DFT results

With DFT (PBE), we obtain for CaRu2Os2B4 (P-4) a rigidity modulus of 82 GPa and an E of 219 GPa.

Calculations on Pb₂TeO₅ (C2/c) with r2SCAN meta-GGA yield a maximum eigenvalue of the hole effective-mass tensor of 3.08 mₑ, a vertical energy spacing from the valence band edge to the next band below of 0.05 eV, a minimum energy separation to the next conduction band for states near the CBM of 0.43 eV and a minimum VB1–VB2 splitting over states near the VBM of 0.00 eV.

With r2SCAN meta-GGA, we obtain for CaZn₂Sb₂ (P3̄m1) ((0001) in-plane biaxial strain of -1%) a total energy per atom referenced to zero strain of 1.933 meV/atom and a mean in-plane stress σ_∥ (positive = tensile) of -1.248 GPa.

Calculations on Ir₂CS (P6₃/mmc) with LDA (VWN) yield a calculated energy gap of 0.0 eV.

Calculations on La₅MgPtCu (Amm2) with DFT (PBE) yield a cell volume per atom of 30 Å^3/atom.

Calculations on B1 NaBr (under 2 GPa pressure) with PBE+D4 yield a calculated energy gap of 4.4 eV. Measurements on NaBr (Fm-3m) at ambient pressure find a band gap of 7.1 eV.

With r²SCAN+D4, we obtain for LiAu₂PS₄ (I222) a lowest optical phonon frequency ω_opt(Γ) of 44 1/cm and a wavenumber of the highest vibrational mode at the Brillouin zone center with TO–LO splitting of 545 1/cm.

Calculations on MgPd₂Sn₂ (P4̄m2) with DFT (PBEsol) yield a formation energy per atom of -0.3 eV/atom.

With HSEsol, we obtain for La₄CuNiO₈ (Cmmm) a largest single-site spin moment (m_max) of 0.672 μ_B.

With DFT (PBE), we obtain for MnSe (R32) a formation energy per atom of -0.4 eV/atom. In the lab, MnSe (Fm-3m) shows a formation enthalpy of -156 kJ/mol (at 298 K, by Knudsen effusion).

With PBE0, we obtain for wurtzite CuI (P63mc) a calculated energy gap of 3.4 eV. Experimentally, CuI (zincblende, F-43m) has a band gap of 3.1 eV.

Calculations on K₂GeSe₃ (P1̄) with r²SCAN+rVV10 yield a density of 3.49 g cm⁻³, an energy relative to competing phases of -10 meV/atom and an E_coh of 3.34 eV/atom. Measurements on K2GeSe3 (P-1) find a density of 3.48 g/cm³ (triclinic, directly measured density).

Calculations on SrCuP (P6₃/mmc) with DFT (PBEsol) yield a density of 5.003 g cm⁻³, a mean distance to the closest neighbouring atom of 2.618 Å, an a-axis length of 4.067 Å, a c of 8.442 Å and an average distance from the Cu site to its 3 nearest neighbors of 2.348 Å. When it is measured, a = 4.146, c = 8.376 Å (X-ray diffraction).

Calculations on CeFeSiH (P4/nmm) with r2SCAN meta-GGA yield a cell volume per atom of 16 Å^3/atom.

Calculations on a sheet of Janus SnSSe (P3m1) (3 layers) with DFT-LDA yield a cleavage energy E_cl of 0.2 J m⁻².

Calculations on SbI₃ (Immm) with rev-vdW-DF2 yield a magnetic moment of 0.0 μ_B/atom.